DFT results

rev-vdW-DF2 gives Ta3InC in Pm-3m a ν (Hill average) of 0.494, a longitudinal wave velocity of the polycrystalline aggregate of 3.881 km/s, a polycrystalline shear wave velocity of 0.435 km/s and a Debye temperature derived from elastic moduli of 58.47 K.
DFT-r2SCAN predicts that Th2Co9Ni8 in C2/m has a crystal density of 10.02 g/cm^3, an energy relative to the most stable decomposition products of 41 meV/atom, an atomization energy per atom of 4.98 eV/atom and a density of states at the Fermi level of 0.81 per eV per atom.
DFT-r2SCAN gives U2BeC2 in I4/mmm a maximum on-site magnetic moment of 1.05 μ_B, a Js of 0.46 T, a magnitude of the spin polarization at the Fermi level of 59 % and an energy gain of the FM state over the most stable alternative spin configuration of 6.4 meV per magnetic atom.
AM05 gives Mg4PbGe in P4/mmm a ΔE_mix vs. Fm-3m Mg2Pb and Fm-3m Mg2Ge of 22.92 meV/atom.
DFT-PBEsol predicts that fcc calcium has a K0 of 18 GPa. Experimentally, it has a bulk modulus of 17.5 GPa (298 K).
r2SCAN, from the optical spectrum gives PbTaSe2 in P-6m2 an ωp,intra of 4.45 eV.
DFT-r2SCAN gives Mn3Sn in Cmcm a crystal density of 7.09 g/cm^3, an energy relative to the most stable decomposition products of 21 meV/atom, an atomization energy per atom of 3.27 eV/atom and a density of states at the Fermi level of 0.87 per eV per atom.
r2SCAN+U gives Fe2Cr3O12 in R32 a crystal density of 2.87 g/cm^3.
r2SCAN+U+rVV10 gives manganese monochloride (MnCl) in Pm-3m a maximum on-site magnetic moment of 5.03 μ_B, a Js of 0.00 T and an energy gain of the FM state over the most stable alternative spin configuration of -196 meV per magnetic atom.
rev-vdW-DF2 predicts that cesium selenide (Cs2Se) in I4/mmm has a volume of 49.2 Å3/atom.
r2SCAN+rVV10 predicts that RbCO2N6 in P-1 has a crystal density of 2.63 g/cm^3 and an atomization energy per atom of 4.36 eV/atom.
r2SCAN+rVV10 predicts that ZrCl2F2 in I4/mmm has a volume of 24.2 Å3/atom.
PBE+D3(BJ) gives neutral Se(Mo) (next to 6 S) in MoSSe in P-6m2 (biaxially strained by +0.8% in the (0001) plane, cell of 24 atoms) a calculated largest spacing between adjacent energy levels near the Fermi level of 0.337 eV and a calculated energy gap between occupied and unoccupied states of 0.058 eV. When MoSSe (P3m1) is measured, the optical gap is 1.68 eV (film, 1 layer, photoluminescence).
DFT-PBEsol gives VTi3Si2Ge2 in Pm ((010) in-plane biaxial strain of +2.4%) a volume of 15.1 Å3/atom.
DFT-r2SCAN predicts that ThP2 in Pnma has a K0 of 103 GPa.
r2SCAN+U gives Rb2NiO3 in C2/c a net magnetization of 0.00 Bohr magnetons per atom.
r2SCAN predicts that 4H-SiC, doped with 10^20.7 cm⁻³ Al and 10^19.8 cm⁻³ Ge, grown at 2200 °C with anion share 1 has a log₁₀ of the hole density in cm⁻³ of 20.70, an acceptor binding energy of 0.160 eV, a base-10 logarithm of the equilibrium solubility in cm⁻³ of 20.65 and a dopant supersaturation of 0.0480 eV.
r2SCAN+D4 predicts that CH2NCl5 in P21/m has an E_f of -0.28 eV/atom.
r2SCANh predicts that barium samarium niobate (Ba2SmNbO6) in Fm-3m has a volume of 15.6 Å3/atom.
DFT-PBEsol predicts that Ta2CrB6 in P6/mmm has an E_f of -0.61 eV/atom.
DFT-r2SCAN predicts that NaCdP in Pnma has a me* of 0.08 m_0.
DFT-HSE06 predicts that Si2As2Te in Imm2 has a calculated minimum direct band gap of 0.70 eV and a crystal density of 4.41 g/cm^3.
r2SCAN+U predicts that Cs3MnO4 in I-42m (remark: the magnetic order is undecided) has a maximum on-site magnetic moment of 1.57 μ_B, a Js of 0.12 T and an energy gain of the FM state over the most stable alternative spin configuration of 0.0 meV per magnetic atom.
DFT-r2SCAN gives C14 Laves phase ScTc2 in P63/mmc a crystal density of 7.95 g/cm^3, an energy relative to the most stable decomposition products of -109 meV/atom, an atomization energy per atom of 5.84 eV/atom and a density of states at the Fermi level of 1.05 per eV per atom.